delafossite InCuO2 (space group R-3m, rhombohedral) | LDA | electron effective mass 0.49 m_e
half-Heusler PdLuSb (space group F-43m, cubic) | PBEsol | Voigt–Reuss–Hill shear modulus 49.95 GPa | E_VRH 129.2 GPa | C11 160.7 GPa | C12 75.68 GPa | C44 55.61 GPa
In2Ca3P4 (space group Pnnm, orthorhombic) | r²SCAN | net spin moment 0.00 μB per atom
BeOHF (space group Cc, monoclinic) | r²SCAN | net spin moment 0.00 μB per atom
RuMg2LaO6 (space group P21, monoclinic) | r²SCAN | net spin moment 0.00 μB per atom
MnSbS2Br(0 1 0) surface (space group C2/m, monoclinic), 3.8 Å thin film | PBE (remark: doubtful: it includes the strain energy of another functional's geometry) | surface energy γ 0.17 J m-2
ordered Sc0.5In0.5N (space group P3m1, trigonal), -1% equibiaxial strain in (0001) | PBEsol on HSE06 bands + SOC | electron mobility averaged over all directions at 300 K 653.9 cm2/V·s | 300 K electron mobility averaged within the strain plane 789.7 cm2/V·s | mobility of electrons along the normal to the strained plane at T = 300 K 382.3 cm2/V·s | isotropically averaged hole mobility (T = 300 K) 20.12 cm2/V·s | mean mobility of holes parallel to the strained plane at 300 K 30.07 cm2/V·s
Ta4ScC5 (space group I4/m, tetragonal) | PBE | cell volume per atom 11.3 Å³ per atom
c-BAs, +3% equibiaxial strain in (001), other strain components zero | HSE06 | calculated minimum vertical band gap 3.778 eV; vs experimental value: unstrained BAs (zinc blende, F-43m): smallest direct gap = 4.12 eV (300 K, spectroscopic ellipsometry)
β-SrCN2 (space group R-3m, rhombohedral) | PBE | calculated direct band gap 4.17 eV
AlYN2 (space group P3m1, trigonal), -1.5% equibiaxial strain in (0001) | LDA | m_h* (harmonic average over directions) 1.248 m_e | energy difference ΔE with respect to the unstrained lattice 3.360 meV/atom | ⟨σ_∥⟩ (tension positive) -2.691 GPa
ordered Ta0.5Nb0.5Al (space group Fm-3m, cubic), keeping the TaNbMo2 lattice | PET-OMat-S (machine-learned potential) | lowest zone-centre optic mode frequency (negative when imaginary) 62.48 1/cm
CsCl-type CdSc | PBEsol | C44 63.76 GPa | Poisson's ratio ν_H in the Hill approximation 0.294 | longitudinal sound velocity v_l (polycrystalline) 4.508 km/s | v_t (polycrystal) 2.435 km/s | Debye temperature from elastic constants 292.5 K
Tl3BO3 (space group P63/m, hexagonal) | r2SCAN+rVV10 | heat of formation -1.46 eV atom⁻¹
ZnO (space group F-43m, cubic), -0.75% equibiaxial strain in (001) | Tersoff (force field) | energy difference ΔE with respect to the unstrained lattice 0.762 meV/atom | ⟨σ_∥⟩ (tension positive) -1.439 GPa
TiZrSr2O6 (space group Amm2, orthorhombic), keeping the Ba2ZrTiO6 lattice | PBEsol (remark: doubtful) | m_h* (harmonic average over directions) 1.468 m_e
Ag2Na (space group Fd-3m, cubic) | MACE-MPA-0 (machine-learned potential) | cell volume per atom 22.0 Å³ per atom; vs experimental value: volume = 20.72 Å³/atom (diffraction)
Mn2CuF6 (space group P1, triclinic) | r2SCAN+U | maximum local moment m_max 4.19 μB | magnetization 0.41 T | E(lowest non-FM order) − E(FM) -39.4 meV per magnetic atom
LaMo2Ru2Si2 (space group Cmmm) | r²SCAN | net spin moment 0.00 μB per atom
PdTa3S (space group P4/nmm, tetragonal) | PBE | net spin moment 0.00 μB per atom
K2BrClF2 (space group I4mm, tetragonal), start: r²SCAN | G0W0 from r2SCAN | lowest direct r2SCAN+G0W0 bandgap 6.65 eV | lowest direct bandgap relative to the fundamental bandgap (one-shot GW from r2SCAN) 0.00 eV
NbP (space group I41md, tetragonal), -1% equibiaxial strain in (001) | PBE | energy difference ΔE with respect to the unstrained lattice 4.043 meV/atom | ⟨σ_∥⟩ (tension positive) -3.854 GPa
Co2ZrGe2 (space group I4/mmm, tetragonal) | r²SCAN | cell volume per atom 14.5 Å³ per atom
SnHf2S3Se3 (space group Cm, monoclinic) | PBE+D3(BJ) (remark: doubtful: the gap is so narrow that the bands may be inverted) | m_h* (harmonic average over directions) 0.386 m_e
OH2I3Cl (space group P21) | r2SCAN+D4 | cell volume per atom 27.6 Å³ per atom
Pt2FeLi (space group I4/mmm, tetragonal) | r²SCAN | net spin moment 1.03 μB per atom
BiNa2Cs (space group R-3m, rhombohedral) | PBE | density ρ 3.78 g/cm³ | ΔE vs. competing phases 9 meV/atom | atomization energy per atom 1.72 eV atom⁻¹ | electronic DOS g(E_F) 0.01 per eV per atom
ordered In0.5Ga0.5N (space group Cm, monoclinic), uniaxial strain ∥ [100]: +3% | PBE (remark: doubtful: the gap is so narrow that the bands may be inverted) | electron effective mass 0.04 m_e
zinc-blende Sn0.5Ge0.5 | PBEsol (remark: without LO-TO splitting) | highest optical phonon frequency at Γ 228 1/cm
Sc2BeZn (space group Fm-3m) | linear response in PBEsol | electron-phonon coupling parameter λ_el-ph 0.40
Zr2RuC (space group P63/mmc) | PET-OMat-S (machine-learned potential) | lowest zone-centre optic mode frequency (negative when imaginary) 42.24 1/cm
IrRuSi4 (space group R-3m, rhombohedral) | optB88-vdW | near-Fermi-level density of states (DOS, window half-width ≈ 0.2 eV) 0.403 states/eV per atom